With r²SCAN, we obtain for V₂Ni (I4/mcm) a largest atomic moment of 0.74 μB, a magnetisation of 0.00 T, a size of the spin polarisation at Fermi level of 0.0 % and a lead of parallel spins over the best other order of -15 meV per magnetic atom. Calculations on InGa2PSb2 (I-4m2) with PET-OMat-S (machine-learned potential) yield a formation energy of -0.13 eV per atom. Calculations on Cs₂AgAlAs₂ (Ibam) with r2SCAN+rVV10 yield a bulk modulus of 26 GPa. With PBE, we obtain for La3ZnAg2 (P-3m1) (remark: doubtful: it includes the strain energy of another functional's geometry) an energy of mixing from LaZn and LaAg in the Pm-3m structure of 9.687 meV/atom. Calculations on NaTcAs (P4/nmm) with r²SCAN yield a formation energy of -0.36 eV per atom. Calculations on Na₃Hg₆Sn₄F₂₃ (Cm) with r2SCAN with independent particles and HSE06's gap, at 589 nm yield a birefringence at 589 nm, if that lies below the direct gap of 0.571 and a refractive index at 589 nm, if that lies below the direct gap of 1.83. Calculations on a neutral vacant O site (site 2 of 3) in θ-Al₂O₃ (C2/m) (30-atom cell) with PBE yield a mean outward shift of the defect site's first shell of neighbours of -0.070 Å and a largest shift of a host atom of 0.149 Å. With r²SCAN, we obtain for HfZrTi₂N₄ (P4/mmm) a lattice constant a of 3.129 Å, a lattice constant c of 8.820 Å, a density of 8.102 g/cm³ and a mean distance to the nearest neighbour of 2.193 Å. With r²SCAN, we obtain for Pd2CdH2 (I4/mmm) a formation energy of -0.12 eV per atom. Calculations on CrFe₂Ge₂Sb (Amm2) with r²SCAN yield a volume of 16.3 Å³ per atom. As measured, HfS2 (P-3m1) has an electronic permittivity of 6.3 (in the basal plane, FTIR micro-reflectance). With r²SCAN, we obtain for HfS₂ (Fd3̄m) an electronic permittivity of 7.65. With r2SCAN+rVV10, we obtain for B3O3S (P-1) a volume of 11.8 Å³ per atom. When ErNiSi2 (Cmcm) is measured, the volume is 15.99 Å³/atom (295 K, diffraction). Calculations on ErNiSi₂ (Cmcm) with r2SCAN+rVV10 yield a volume of 15.6 Å³ per atom. Calculations on La₃BiO₄Cl₄ (Amm2) with r2SCAN+rVV10 yield a density of 6.00 g/cm³ and a cohesive energy of 5.73 eV/atom. With LDA, we obtain for Co3Ge2 (P-6m2) (+1.5% uniaxial strain along [0001], other dimensions held) a net magnetic moment of 0.30 μB per atom. With r2SCAN+rVV10, we obtain for RbNaAu₂ (I4/mcm) a density of 7.50 g/cm³, an energy above competing phases of 156 meV/atom and a cohesive energy of 2.52 eV/atom.